Computed values

## Ca2Ir3PdGa4 [P-4m2]
DFT (r2SCAN) results
theoretical band gap: 0.00 eV

## Y5NS5 [C2/m]
hybrid DFT (HSE06) results
theoretical band gap: 0.00 eV

## MgRuRhSi [F-43m]
DFT (r2SCAN) results
theoretical band gap: 0.00 eV

## CuCoAlO4 [P4_122]
r2SCAN+U results
theoretical band gap: 0.77 eV

## SrRuF6 [P-1]
hybrid DFT (HSE06) results
theoretical band gap: 2.44 eV

## Cu2GaAsSe4 [I-42m]
N12-SX results
theoretical band gap: 0.52 eV

## Y3BiO3 [C2/m]
GW (G₀W₀@r2SCAN) results
theoretical band gap: 1.04 eV

## BaSrCa2As2O [I4mm]
SCAN results
theoretical band gap: 1.12 eV

## Li4Mn4CN2S [Pnc2]
hybrid DFT (HSE06) results
theoretical band gap: 0.32 eV

## Ga2Ti2O7 [I4/m]
hybrid DFT (HSE06) results
theoretical band gap: 3.76 eV

## Sr2ZnSbBi [Cmc2_1]
DFT (PBEsol) results
remark: doubtful: a reported test of magnetic order or of stability may not show what is said of it
theoretical band gap: 0.23 eV

## Sn3PO4F3 [R3]
hybrid DFT (HSE06) results
theoretical band gap: 4.88 eV
measured: band gap = 4.31 eV (powder, 295 K, diffuse reflectance)

## TeO3 [R-3c]
evGW@r2SCAN results
theoretical band gap: 4.03 eV
measured: band gap = 3.25 eV (VF3-type rhombohedral (phase I, beta-TeO3), powder)

## beta-AgI [P63mc], on the r2SCAN+rVV10 structure
r2SCANh results
theoretical band gap: 2.51 eV
measured: band gap = 2.8 eV (wurtzite, 300 K)

## RbTiSe2 [C2/c]
HSE03 results
theoretical band gap: 1.63 eV

## AgAuTeS3 [P2_1/m]
hybrid DFT (HSE06) results
theoretical band gap: 0.48 eV

## Cs2(N3)Cl [P4/mbm]
hybrid DFT (HSE06) results
theoretical band gap: 5.17 eV

## cubic barium fluoride, fluorite (C1) input geometry
hybrid DFT (HSE06) results
theoretical band gap: 8.74 eV
measured: band gap = 10.59 eV

## Li2Ca3BiO6 [C2/m]
hybrid DFT (HSE06) results
theoretical band gap: 0.43 eV

## Pa2Pu3ZrN6 [C2/m]
hybrid DFT (HSE06) results
theoretical band gap: 0.00 eV

## double perovskite Ca2ScNbO6
r2SCANh results
theoretical band gap: 4.72 eV

## Sr2VO4 [P2_1/c]
hybrid DFT (HSE06) results
theoretical band gap: 2.81 eV
measured: Sr2VO4 (I4/mmm): band gap = 0.2 eV (film, optical conductivity)

## Ag3MnCr8S16 [R3m]
hybrid DFT (HSE06) results
theoretical band gap: 0.00 eV

## Cs2TeCl4I2 [I4/m]
sX-LDA results
theoretical band gap: 1.84 eV